Computed values

MgRh4CuGa2 (P4/mmm)
functional: r2SCAN
energy above hull: 10 meV/atom
cohesive energy: 4.70 eV/atom
states at Fermi level: 0.52 per eV per atom
unenhanced Sommerfeld coefficient: 9.76 mJ/(mol K²)
density: 9.85 g/cm³

Al2 Ta1 (Cmcm, No. 63)
functional: r2SCAN
energy above hull: 63 meV/atom
cohesive energy: 5.34 eV/atom
states at Fermi level: 0.28 per eV per atom
unenhanced Sommerfeld coefficient: 1.98 mJ/(mol K²)
density: 8.04 g/cm³
formation energy with spin-orbit coupling: -0.294 eV/atom

copper indium selenide (CuInSe2) (P3m1, No. 156)
functional: PBEsol
entropy at 298.15 K: 162.84 J/(mol K)
experiment: CuInSe2 (I-42d): standard entropy = 158.2 J/(mol K) (298.15 K, adiabatic calorimetry)

In1 Rh2 Sc1 (Fm-3m, No. 225)
functional: PBEsol+DMFT
electronic heat capacity coefficient γ: 1.976 mJ/(mol K²)

Hf4 Mo1 (R-3m, No. 166)
functional: PBEsol+DMFT
electronic heat capacity coefficient γ: 9.745 mJ/(mol K²)

C5 Ca4 Fe1 Ni2 (C2/m, No. 12)
functional: PBEsol+DMFT
remark: not the ground state
electronic heat capacity coefficient γ: 48.26 mJ/(mol K²)

ordered SrMg0.5Zn0.5 (P4/mmm, No. 123)
functional: r2SCAN
energy above hull: 39 meV/atom
cohesive energy: 1.80 eV/atom
states at Fermi level: 0.77 per eV per atom
unenhanced Sommerfeld coefficient: 3.62 mJ/(mol K²)
density: 3.34 g/cm³

NaHgIn (P-6m2)
functional: r2SCAN
energy above hull: 0.0 meV/atom
cohesive energy: 1.57 eV/atom
states at Fermi level: 0.28 per eV per atom
unenhanced Sommerfeld coefficient: 2.01 mJ/(mol K²)
density: 7.54 g/cm³
formation energy with spin-orbit coupling: -0.287 eV/atom

In8 Pd4 Y1 (I4/mmm, No. 139)
functional: r2SCAN
energy above hull: 80 meV/atom
cohesive energy: 3.56 eV/atom
states at Fermi level: 0.31 per eV per atom
unenhanced Sommerfeld coefficient: 9.6 mJ/(mol K²)
density: 9.03 g/cm³

Mo6Fe11C5 (C2/m)
functional: r2SCAN
energy above hull: 139 meV/atom
cohesive energy: 5.54 eV/atom
states at Fermi level: 0.57 per eV per atom
unenhanced Sommerfeld coefficient: 29.7 mJ/(mol K²)
density: 8.44 g/cm³

C1 N2 Nb1 Zr2 (I4/mmm, No. 139)
functional: PBEsol+DMFT
electronic heat capacity coefficient γ: 4.344 mJ/(mol K²)

Al2 Ru1(101) (I4/mmm, No. 139), t_film = 5.9 Å
functional: PBEsol+DMFT
electronic heat capacity coefficient γ: 4.170 mJ/(mol K²)

Ga2 Ge1 Rh2(10-10) (P-3m1, No. 164), t_film = 3.6 Å
functional: PBEsol+DMFT
electronic heat capacity coefficient γ: 9.305 mJ/(mol K²)

Fe8 Ti1 W3 (P3m1, No. 156)
functional: r2SCAN
energy above hull: 132 meV/atom
cohesive energy: 5.42 eV/atom
states at Fermi level: 0.87 per eV per atom
unenhanced Sommerfeld coefficient: 24.6 mJ/(mol K²)
density: 11.17 g/cm³
formation energy with spin-orbit coupling: 0.082 eV/atom

Cu11 Mn13 O32 (C2/m, No. 12)
functional: r2SCAN+U
energy above hull: 20 meV/atom
states at Fermi level: 0.25 per eV per atom
unenhanced Sommerfeld coefficient: 33.0 mJ/(mol K²)
density: 5.53 g/cm³

Rh2SnBi (P21/c)
functional: r2SCAN
energy above hull: 0.0 meV/atom
cohesive energy: 4.46 eV/atom
states at Fermi level: 0.22 per eV per atom
unenhanced Sommerfeld coefficient: 2.08 mJ/(mol K²)
density: 11.31 g/cm³
formation energy with spin-orbit coupling: -0.311 eV/atom

Ca1 Ir1 Ni1 Si2 (I-4m2, No. 119)
functional: PBEsol+DMFT
electronic heat capacity coefficient γ: 7.470 mJ/(mol K²)

CoNiPd (I4mm)
functional: r2SCAN
energy above hull: 65 meV/atom
cohesive energy: 4.45 eV/atom
states at Fermi level: 0.74 per eV per atom
unenhanced Sommerfeld coefficient: 5.22 mJ/(mol K²)
density: 10.17 g/cm³

LaHf2Fe9 (R-3m)
functional: r2SCAN
energy above hull: 66 meV/atom
cohesive energy: 4.95 eV/atom
states at Fermi level: 0.52 per eV per atom
unenhanced Sommerfeld coefficient: 14.6 mJ/(mol K²)
density: 9.29 g/cm³
formation energy with spin-orbit coupling: -0.069 eV/atom

melt-quenched amorphous Se58Si34Ge8
functional: r2SCAN+rVV10
remark: a learned potential made the glass
vibrational entropy at 300 K: 4.10 k_B per atom
zero-point energy: 39.3 meV/atom

Au2 C1 La6 (P2_1/c, No. 14)
functional: r2SCAN
energy above hull: 4 meV/atom
cohesive energy: 4.72 eV/atom
states at Fermi level: 0.87 per eV per atom
unenhanced Sommerfeld coefficient: 18.45 mJ/(mol K²)
density: 7.56 g/cm³
formation energy with spin-orbit coupling: -0.510 eV/atom

Hf8Ti3Ta5Al12 (Cmm2)
functional: r2SCAN, quasi-harmonic to first order, at constant pressure, with the electrons' part, if any
heat capacity at constant pressure at 300 K by r2SCAN: 650 J/(mol K)

Sb8 Te9 (R-3m, No. 166)
functional: r2SCAN+rVV10
vibrational entropy (50 K): 163 J/(mol K)
vibrational entropy (100 K): 381 J/(mol K)
vibrational entropy (200 K): 651 J/(mol K)
vibrational entropy (298 K): 816 J/(mol K)
vibrational entropy (600 K): 1110 J/(mol K)
vibrational entropy (1000 K): 1326 J/(mol K)

Cu1 Fe1 Ni6 (P4/mmm, No. 123)
functional: r2SCAN
energy above hull: 24 meV/atom
cohesive energy: 4.60 eV/atom
states at Fermi level: 0.74 per eV per atom
unenhanced Sommerfeld coefficient: 13.92 mJ/(mol K²)
density: 9.10 g/cm³

Ca2 Ni1 Pt3 Sb4 (P-4m2, No. 115)
functional: r2SCAN
energy above hull: 112 meV/atom
cohesive energy: 4.30 eV/atom
states at Fermi level: 0.48 per eV per atom
unenhanced Sommerfeld coefficient: 11.2 mJ/(mol K²)
density: 9.10 g/cm³
formation energy with spin-orbit coupling: -0.677 eV/atom

W5MoN6 (P3m1), +2% biaxial strain in the (0001) plane
functional: PBEsol+DMFT
electronic heat capacity coefficient γ: 18.61 mJ/(mol K²)

Rh3 Zn1 (Pm-3m, No. 221)
functional: PBEsol+DMFT
electronic heat capacity coefficient γ: 12.260 mJ/(mol K²)

Al1 Pd2 Y2 (C2/c, No. 15)
functional: r2SCAN
energy above hull: 24 meV/atom
cohesive energy: 4.90 eV/atom
states at Fermi level: 0.59 per eV per atom
unenhanced Sommerfeld coefficient: 6.95 mJ/(mol K²)
density: 6.65 g/cm³

PdPtAgIn (F-43m)
functional: r2SCAN
energy above hull: 28 meV/atom
cohesive energy: 4.15 eV/atom
states at Fermi level: 0.37 per eV per atom
unenhanced Sommerfeld coefficient: 3.48 mJ/(mol K²)
density: 13.03 g/cm³
formation energy with spin-orbit coupling: -0.363 eV/atom

Ir1 Mg1 Sr1 (Pnma, No. 62)
functional: r2SCAN
energy above hull: 77 meV/atom
cohesive energy: 3.80 eV/atom
states at Fermi level: 0.45 per eV per atom
unenhanced Sommerfeld coefficient: 3.15 mJ/(mol K²)
density: 7.36 g/cm³
formation energy with spin-orbit coupling: -0.223 eV/atom

Ag1 Cr4 Ga1 S8 (F-43m, No. 216)
functional: r2SCAN
isochoric heat capacity (50 K): 53 J/(mol K)
isochoric heat capacity (100 K): 151 J/(mol K)
isochoric heat capacity (200 K): 267 J/(mol K)
isochoric heat capacity (298 K): 308 J/(mol K)
isochoric heat capacity (600 K): 337 J/(mol K)
isochoric heat capacity (1000 K): 344 J/(mol K)

SrMgTe2 (Pnma)
functional: r2SCAN+rVV10
vibrational entropy (50 K): 32.4 J/(mol K)
vibrational entropy (100 K): 76.0 J/(mol K)
vibrational entropy (200 K): 134.8 J/(mol K)
vibrational entropy (298 K): 172.8 J/(mol K)
vibrational entropy (600 K): 241.2 J/(mol K)
vibrational entropy (1000 K): 291.6 J/(mol K)